Computed values

Compound, Space group, Case, Functional, Remark, Result, measured
SrCu2O4, I41/a, "C on O's site, in equilibrium with the phases into which the crystal would decompose", r²SCAN with HSE06 band edges, further charges may be stable, charge-state +1 formation energy (E_F at the VB maximum) 4.78 eV, -
cubic antiperovskite copper palladium nitride, -, -, DFT-r2SCAN, -, palladium 4d occupation number per atom 9.7; centroid of the occupied Pd 4d PDOS (E_F = 0) -2.63 eV; copper 3d occupation number per atom 9.6; centroid of the occupied Cu 3d PDOS (E_F = 0) -3.50 eV; nitrogen 2p occupation number per atom 4.5; centroid of the occupied N 2p PDOS (E_F = 0) -6.24 eV, -
KAsSe2, Cc, -, r²SCAN+rVV10 and r²SCAN, -, centre of the most intense infrared absorption band 197 cm-1; maximum IR mode intensity 121 km/mol; ΣI_IR 428 km/mol; highest polar LO phonon frequency 296 cm-1, -
Ra2Zn2Sb2O, P6_3/mmc, 121Sb Mössbauer effect, r²SCAN+rVV10, -, chemical isomer shift of antimony with respect to InSb 1.14 mm/s; Sb quadrupole coupling constant 9.07 mm/s; antimony electric field gradient (V_zz) -20.7 ×10²¹ V/m²; EFG asymmetry (Sb) 0.00, -
L12 ScPt3, Pm-3m, -, DFT-r2SCAN, -, root-mean-square displacement of Sc along one axis at 0 K 0.042 Å; root-mean-square displacement of Pt along one axis at 0 K 0.028 Å, -
CdZn2S2Te (11-20), P3m1, d_slab = 10.2 Å, HISS, -, calculated lowest direct bandgap 2.548 eV, -
Sc3Mg2Ag3, Immm, -, DFT-r2SCAN, -, second-order elastic constant C11 99.5 GPa; second-order elastic constant C12 54.6 GPa; second-order elastic constant C13 62.3 GPa; second-order elastic constant C22 132 GPa; second-order elastic constant C23 25.1 GPa; second-order elastic constant C33 112 GPa, -
Ba8In3Ga2, Cmmm, -, DFT-r2SCAN, -, Ba 5d PDOS at E_F (states/eV/Ba atom) 0.49; In 5s PDOS at E_F (states/eV/In atom) 0.014; In 5p PDOS at E_F (states/eV/In atom) 0.91; Ga 4s PDOS at E_F (states/eV/Ga atom) 0.011; Ga 4p PDOS at E_F (states/eV/Ga atom) 1.42, -
MnPd2Al4, R-3m, elements: Al and Mn, DFT-r2SCAN, -, lowest Al–Mn antisite pair formation energy 1.30 eV, -
β-silicon nitride, -, interstitial oxygen atom, PBE0, the host may rearrange around O_i(-2), (-2/0) charge transition level above the VBM 2.86 eV, -
Nb2CO2, R-3m, -, rev-vdW-DF2, -, density of states within about 0.2 eV of the Fermi energy 0.201 states/eV per atom, -
Sr5CaAl2O8F2, Fmm2, "lithium substitutional on strontium, 8d site (0.17, 0, 0.34)", r²SCAN with HSE06 band edges, further charges may be stable, "zero-phonon line energy E_ZPL for capture of an electron by the defect with charge 0 4.84 eV; Franck–Condon shift for electron capture at charge 0 1.45 eV; ⟨ħω⟩ (e⁻ capture, initial q = 0) 52 meV; S (Huang–Rhys, lower bound) for e⁻ capture at q = 0 27.9; classical barrier for nonradiative electron capture in the 0 charge state 1.98 eV; PL band maximum ħω_max for radiative capture of a CBM electron in charge state 0 3.39 eV", -
MgZnHfO4, Imma, "neutral zinc-on-hafnium antisite defect, 28-atom host supercell", DD-PBE0, -, calculated E_gap (HOMO-LUMO) 0.000 eV; net spin magnetic moment per cell 2 μ_B; highest spin moment of any atom 0.302 μ_B, -
CoPd2Sn4, R-3m, -, DFT-r2SCAN, -, tin 5p occupation number per atom 2.5; centroid of the occupied Sn 5p PDOS (E_F = 0) -3.38 eV, -
Ti2Zr3WC3, P3m1, -, PET-OMAD-S (machine-learned potential), -, softest optical mode frequency at q = 0 (negative if unstable) 37.43 cm-1, -
MgRuSn2, Cmcm, -, DFT-r2SCAN, -, density of states at the Fermi level with spin-orbit coupling 0.24 per eV per atom, -
LuFe2O4, C2/m, -, DFT-HSE06, -, calculated smallest valence-to-conduction band separation at the same k-point 0.66 eV, "LuFe2O4 (R-3m): optical gap 0.5 eV (roughly, the onset of charge transfer from Fe²⁺ to Fe³⁺, at an unstated temperature, from optical transmittance, on a single crystal)"
Cs4NpS4, I-42m, -, r²SCAN+rVV10, -, volume 39.4 Å3/atom, -
amorphous Ho2O3 in contact with Ge7Sn, -, -, r²SCAN with hybrid band edges, a learned potential made the glass; this method failed its lab check; 4f levels left out, conduction-edge offset (Ho2O3 relative to Ge7Sn) 2.734 eV; valence-edge offset (hole barrier) 2.49 eV, -
CeCl6F2, P-1, -, r²SCAN+rVV10, -, effective mass of electrons 33.00 m0, -
lanthanum silver oxysulfide, P4/nmm, sulfur-on-oxygen antisite defect, r²SCAN with HSE06 band edges, "further charges may be stable; The perfect crystal gains by a distortion that a defect or a carrier set off in another calculation, so it is probably unstable at 0 K, and these numbers are for the undistorted form", (0/+2) charge transition level above the VBM 0.36 eV; (0/+2) charge transition level below the CBM 2.01 eV, -
Mg2TaN3, C2/c, hole carriers, HSE06 + SOC, -, 900 K Seebeck coefficient when doped to 1e+18 carriers per cubic centimeter 601 uV/K; 900 K Seebeck coefficient when doped to 1e+19 carriers per cubic centimeter 404 uV/K; 900 K Seebeck coefficient when doped to 1e+20 carriers per cubic centimeter 218 uV/K; 900 K Seebeck coefficient when doped to 1e+21 carriers per cubic centimeter 108 uV/K, -
Sr2IO5, C2, -, DFT-HSE06, -, largest sphere-integrated O moment magnitude 0.17 μ_B, -
La5Th8PuAm, P3m1, -, DFT-r2SCAN, -, cohesive energy E_c 4.83 eV per atom; N(E_F) 1.25 per eV per atom, -
LiGe2N3, Cmc2_1, at T = 600 K, DFT-r2SCAN, -, median mean free path of heat-carrying phonons 78 nm; median phonon group velocity (heat-carrying modes) 3.9 km/s; median lifetime of the phonons responsible for heat conduction 18 ps, -
Sr2CdPAs, Cmc21, -, HISS+SOC, -, calculated lowest direct bandgap 1.608 eV; orientationally averaged effective hole mass (harmonic average) 0.361 m0, -
barium hexaboride (111), Pm-3m, "terminated by 3 B, with Ba beneath", DFT-r2SCAN, -, γ_surf 1.95 J m⁻², -
LaIr2P2, I4/mmm, -, DFT-r2SCAN, -, interband part of Im ε(ω) at a photon energy of 3 eV 9.4; interband part of Im ε(ω) at a photon energy of 5 eV 9.7, -
LaAgAs2, Fmm2, -, DFT-r2SCAN, -, La 5d PDOS at E_F (states/eV/La atom) 0.11; La 4f PDOS at E_F (states/eV/La atom) 0.048; Ag 4d PDOS at E_F (states/eV/Ag atom) 0.039; As 4s PDOS at E_F (states/eV/As atom) 0.017; As 4p PDOS at E_F (states/eV/As atom) 0.23, -
Zn2OSe, I-42d, hole carriers, HSE06 + SOC, -, 600 K Seebeck coefficient when doped to 1e+18 carriers per cubic centimeter 771 uV/K; 600 K Seebeck coefficient when doped to 1e+19 carriers per cubic centimeter 573 uV/K; 600 K Seebeck coefficient when doped to 1e+20 carriers per cubic centimeter 375 uV/K; 600 K Seebeck coefficient when doped to 1e+21 carriers per cubic centimeter 182 uV/K, -
InCrF3, P-1, -, DFT-HSE06, -, calculated energy band gap 1.71 eV, -
InRhF6, C2/m, "two-dimensional structure, 3-layer stack", DFT (LDA), -, calculated lowest direct bandgap 1.414 eV, -